Simulation summary

compound & space group & system & theory & theoretical band gap E$_{g}$ [eV] & observed \\
\hline
Mg$_{0.75}$Mn$_{0.25}$Te & P6$_{3}$mc, no. 186 & random mixed crystal & HSE06 hybrid DFT & 3.22 & - \\
Ir$_{7}$Cr$_{3}$ & Amm2, no. 38 & - & r2SCAN meta-GGA & 0.00 & - \\
OsAs$_{4}$ & C222$_{1}$, no. 20 & - & HSE06 hybrid DFT & 1.05 & - \\
magnesium molybdate (MgMoO$_{4}$) & P4/nbm, no. 125 & - & WC & 1.86 & MgMoO4 (C2/m): optical gap = 4.97 eV (the energy at which the edge's Urbach tails converge, from 100 to 500 K, by optical absorption, on a single crystal) \\